Computed values

DFT-LDA gives LiAsCl6 (R-3) a lowest zone-centre optic mode frequency (negative when imaginary) of 91.94 cm⁻¹.

DFT-LDA gives CaScGeH (P-6m2) a lowest zone-centre optic mode frequency (negative when imaginary) of 90.05 cm⁻¹.

GGA-PBEsol gives Hf2Nb2C3 (I4/mmm) a lowest zone-centre optic mode frequency (negative when imaginary) of 160.8 cm⁻¹, a phonon-induced electrical resistivity parallel to the basal plane at 300 K of 59.02 micro-ohm cm, a c-axis ρe-ph at 300 K of 38.96 micro-ohm cm, an e-ph coupling constant of 0.811 and an electronic mean free path at T = 300 K of 2.899 nm.

PET-OMAD-S (machine-learned potential) predicts that NbTa2TiN4 (I-4m2) has a lowest zone-centre optic mode frequency (negative when imaginary) of -226.4 cm⁻¹.

GGA-PBEsol predicts that VTiSiGe (Cmm2) has a lowest zone-centre optic mode frequency (negative when imaginary) of 21.90 cm⁻¹.

GGA-PBEsol gives cubic K3Sb a lowest zone-centre optic mode frequency (negative when imaginary) of 60.83 cm⁻¹ and an optical anisotropy Δn (ne − no) of 0.000.

GGA-PBEsol predicts that WC-type MoP (+4.5% biaxial strain in the (10-10) plane) has a lowest zone-centre optic mode frequency (negative when imaginary) of 353.8 cm⁻¹, an e-ph coupling constant of 0.352 and an electronic mean free path at T = 300 K of 7.619 nm.

MACE-MPA-0 (machine-learned potential) gives RuIrGeV (P4mm) a lowest zone-centre optic mode frequency (negative when imaginary) of 48.97 cm⁻¹.

r²SCAN predicts that BiNaSe2 (R-3m) has a lowest zone-centre optic mode frequency (negative when imaginary) of 66.20 cm⁻¹.

GGA-PBEsol predicts that rhombohedral NbKO3 (-0.75% biaxial strain in the (0001) plane) has a lowest zone-centre optic mode frequency (negative when imaginary) of 178.6 cm⁻¹, a mean phonon thermal conductivity κph at a temperature of 300 K of 8.484 W/mK, an in-plane (⊥ c) lattice thermal conductivity at 300 K of 8.457 W/mK, a κL along the c axis at 300 K of 8.538 W/mK and a mean κ_lat of the monoisotopic crystal at T = 300 K of 8.532 W/mK. In the lab, unstrained NbKO3 (orthorhombic, Amm2) shows a thermal conductivity of 4 W/(m K).

PET-MAD-S 1.6 (machine-learned potential) gives NbTaN2 (P-3m1) a lowest zone-centre optic mode frequency (negative when imaginary) of 99.45 cm⁻¹.

GGA-PBEsol predicts that LiZnF3 (Pm-3m) has a lowest zone-centre optic mode frequency (negative when imaginary) of -231.6 cm⁻¹.

GGA-PBEsol predicts that Bi2Mg2Ca (P-3m1) has a lowest zone-centre optic mode frequency (negative when imaginary) of 57.56 cm⁻¹, a mean phonon thermal conductivity κph at a temperature of 300 K of 3.845 W/mK, an in-plane (⊥ c) lattice thermal conductivity at 300 K of 3.769 W/mK, a κL along the c axis at 300 K of 3.995 W/mK and a mean κ_lat of the monoisotopic crystal at T = 300 K of 3.862 W/mK. In experiments on Bi2Mg2Ca (P-3m1), the thermal conductivity is 2.9 W/(m K) (polycrystal, 302 K, less the electrons' part) and the thermal conductivity is 2.91 W/(m K) (polycrystal, 295 K, less the electrons' part, measured total less Wiedemann-Franz electronic part).

SevenNet-l3i5 (machine-learned potential) gives tetragonal Pt2Si (+1.12% shear strain between [100] and [001]) (remark: doubtful: this method may have relaxed the cell to another structure than the given one) a lowest zone-centre optic mode frequency (negative when imaginary) of 126.5 cm⁻¹.

EAM (force field) gives Mo2W (I4/mmm) a lowest zone-centre optic mode frequency (negative when imaginary) of 163.0 cm⁻¹.

GGA-PBEsol gives marcasite-type RuAs2 (+2% biaxial strain in the (001) plane) a lowest zone-centre optic mode frequency (negative when imaginary) of 124.9 cm⁻¹, a mean phonon thermal conductivity κph at a temperature of 300 K of 25.09 W/mK and a mean κ_lat of the monoisotopic crystal at T = 300 K of 26.55 W/mK. Experiment gives unstrained RuAs2 (Pnnm) a thermal conductivity of 16 W/(m K) (polycrystal, 295 K, laser flash).

GGA-PBEsol predicts that TiAgIrRu (P3m1) has a lowest zone-centre optic mode frequency (negative when imaginary) of -60.61 cm⁻¹.

PET-OMAD-S (machine-learned potential) gives TiW2Al (P4/mmm) a lowest zone-centre optic mode frequency (negative when imaginary) of 116.5 cm⁻¹.

r²SCAN predicts that MoVTaC2 (R3m) has a lowest zone-centre optic mode frequency (negative when imaginary) of 107.8 cm⁻¹.

GGA-PBEsol predicts that marcasite-type FeP2 (Pnnm) (+1.5% biaxial strain in the (001) plane) has a lowest zone-centre optic mode frequency (negative when imaginary) of 204.6 cm⁻¹.

MEAM (force field) predicts that Ti (P6/mmm) has a lowest zone-centre optic mode frequency (negative when imaginary) of 75.30 cm⁻¹.

GGA-PBEsol gives VNbCN (P3m1) a lowest zone-centre optic mode frequency (negative when imaginary) of 214.7 cm⁻¹, a phonon-induced electrical resistivity parallel to the basal plane at 300 K of 18.91 micro-ohm cm, a c-axis ρe-ph at 300 K of 62.80 micro-ohm cm, an e-ph coupling constant of 0.425 and an electronic mean free path at T = 300 K of 4.141 nm.

EAM (force field) predicts that hcp Ag (P6_3/mmc) (+2% uniaxial strain along [1-100]) has a lowest zone-centre optic mode frequency (negative when imaginary) of 76.42 cm⁻¹.

DFT-LDA gives ZnMgSe2 (P3m1) a lowest zone-centre optic mode frequency (negative when imaginary) of 51.12 cm⁻¹.

MACE-MPA-0 (machine-learned potential) gives γ-AlTi a lowest zone-centre optic mode frequency (negative when imaginary) of 227.3 cm⁻¹.

GGA-PBEsol gives hexagonal La2O3 (P-3m1) (-2.4% uniaxial strain along [0001]) a lowest zone-centre optic mode frequency (negative when imaginary) of 107.0 cm⁻¹, a mean phonon thermal conductivity κph at a temperature of 300 K of 4.719 W/mK, an in-plane (⊥ c) lattice thermal conductivity at 300 K of 4.512 W/mK, a κL along the c axis at 300 K of 5.133 W/mK and a mean κ_lat of the monoisotopic crystal at T = 300 K of 4.721 W/mK.

PET-MAD-S 1.6 (machine-learned potential) gives AlYN2 (P3m1) a lowest zone-centre optic mode frequency (negative when imaginary) of 176.4 cm⁻¹.

GGA-PBEsol gives KLiTe (P4/nmm) a lowest zone-centre optic mode frequency (negative when imaginary) of 67.74 cm⁻¹, a mean phonon thermal conductivity κph at a temperature of 300 K of 2.273 W/mK, an in-plane (⊥ c) lattice thermal conductivity at 300 K of 2.734 W/mK, a κL along the c axis at 300 K of 1.353 W/mK and a mean κ_lat of the monoisotopic crystal at T = 300 K of 2.363 W/mK.

GGA-PBE gives Ta2CN (P-6m2) a lowest zone-centre optic mode frequency (negative when imaginary) of 126.1 cm⁻¹.

r²SCAN predicts that Nb2RuZrN4 (P-6m2) has a lowest zone-centre optic mode frequency (negative when imaginary) of -293.2 cm⁻¹.

PET-MAD-S 1.6 (machine-learned potential) gives NbZn2 (Fd-3m) a lowest zone-centre optic mode frequency (negative when imaginary) of 101.0 cm⁻¹.

GGA-PBEsol gives dolomite MgCaC2O6 (R-3) (-3% biaxial strain in the (0001) plane) a lowest zone-centre optic mode frequency (negative when imaginary) of 120.7 cm⁻¹, a mean phonon thermal conductivity κph at a temperature of 300 K of 6.417 W/mK, an in-plane (⊥ c) lattice thermal conductivity at 300 K of 6.803 W/mK, a κL along the c axis at 300 K of 5.644 W/mK and a mean κ_lat of the monoisotopic crystal at T = 300 K of 6.451 W/mK. When unstrained MgCaC2O6 (dolomite, R-3) is measured, the thermal conductivity is 5.5 W/(m K), the thermal conductivity is 4.7 W/(m K) (single crystal, in the basal plane, 298 K) and the thermal conductivity is 4.3 W/(m K) (single crystal, along c, 298 K).